DFT-r2SCAN run on Pt6Cu3Al (space group No. 11) finished: field gradient Vzz (Al) = -1.04 ×10²¹ V/m², field gradient's asymmetry (Al) = 0.51, quadrupole coupling size (Al) = 3.70 MHz, highest NQR line (Al) = 1.06 MHz
r²SCAN+U run on NiMnF6 (space group No. 148), at 300 kelvin finished: lattice thermal conductivity = 9.4 W/(m K), isotopically pure lattice thermal conductivity = 9.4 W/(m K), lattice thermal conductivity in 100 nm grains = 6.6 W/(m K), lattice thermal diffusivity = 3.3 mm²/s, isochoric heat capacity = 2.89 MJ/(m³ K), heat capacity weighted anharmonic linewidth percent of frequency = 1.9
DFT-r2SCAN run on MnRhTeO6 (space group No. 163) finished: Curie temperature = 240 K, mean field temperature = 284 K, Curie Weiss temperature = 284 K, magnon bandwidth = 57 meV
r²SCAN+rVV10 run on Cs2CdZnP2 (space group Ibam) finished: hole density of states mass = 1.6 m_e, effective density of valence states at 300 K = 5.1e+19 per cm³, distance to the next valence band = 0.00 eV
HSE06 with spin–orbit coupling run on NaAu(IO3)4 (space group P1), electrons finished: Seebeck coefficient at 900 K (doping 1e+18 per cm³) = -763 μV/K, Seebeck coefficient at 900 K (doping 1e+19 per cm³) = -564 μV/K, Seebeck coefficient at 900 K (doping 1e+20 per cm³) = -365 μV/K, Seebeck coefficient at 900 K (doping 1e+21 per cm³) = -158 μV/K
DFT-r2SCAN run on BaIrF6 (space group No. 148) finished: effective density of valence states at 300 K = 2e+21 per cm³, distance to the next valence band of its spin = 0.00 eV, distance to the valence top of the other spin = 0.26 eV
v2-sregTM run on WMo2O8 (space group No. 12) finished: density of states within about 0.4 eV of the Fermi level = 0.274 states/eV per atom
r²SCAN+U run on Li2V3SbO8 (space group No. 166) finished: distance to the next valence band of its spin = 0.00 eV
r²SCAN+rVV10 run on BaCaMgAs2 (space group Cmc21) finished: energy above hull = 0.0 meV/atom, cohesive energy = 3.79 eV/atom, density = 4.18 g/cm³
r²SCAN+rVV10 run on YTe2S (space group No. 63) finished: interband ε2 (3 eV) = 4.0, interband ε2 (5 eV) = 8.7
DFT-r2SCAN run on NbV2W2 (space group No. 166) finished: field gradient Vzz (Nb) = 0.46 ×10²¹ V/m², field gradient's asymmetry (Nb) = 0.00, quadrupole coupling size (Nb) = 3.57 MHz, highest NQR line (Nb) = 0.596 MHz, field gradient Vzz (V) = 0.83 ×10²¹ V/m², field gradient's asymmetry (V) = 0.00
r²SCAN shifted to the HSE06 gap run on CaIn2S4 (space group No. 66) finished: refractive index at 589 nm (along a) = 2.66, refractive index at 589 nm (along b) = 2.43, refractive index at 589 nm (along c) = 2.42
HSE06 with spin–orbit coupling run on KOH (space group P21/c), holes finished: highest power factor over relaxation time (300 K) = 11 ×10¹⁰ W/(m K² s), highest power factor over relaxation time (600 K) = 17 ×10¹⁰ W/(m K² s), highest power factor over relaxation time (900 K) = 20 ×10¹⁰ W/(m K² s)
PBEsol+SOC run on SrRhHgGa2 (space group No. 123), at the lattice parameters of SrCoHgGa2 finished: density of states within about 0.2 eV of the Fermi level = 0.506 states/eV per atom
r²SCAN with spin–orbit coupling run on Sr2GeS4 (space group No. 11), holes in the valence band finished: Seebeck coefficient at 900 K (doping 1e+18 per cm³) = 696 μV/K, Seebeck coefficient at 900 K (doping 1e+19 per cm³) = 497 μV/K, Seebeck coefficient at 900 K (doping 1e+20 per cm³) = 301 μV/K, Seebeck coefficient at 900 K (doping 1e+21 per cm³) = 122 μV/K
r²SCAN+D3 run on KTP-type RbTiO(PO4) finished: lattice constant a = 12.928 Å, lattice constant b = 6.500 Å, lattice constant c = 10.515 Å [measured: a = 12.995, b = 6.518, c = 10.582 Å (diffraction, on the paper's own axes)]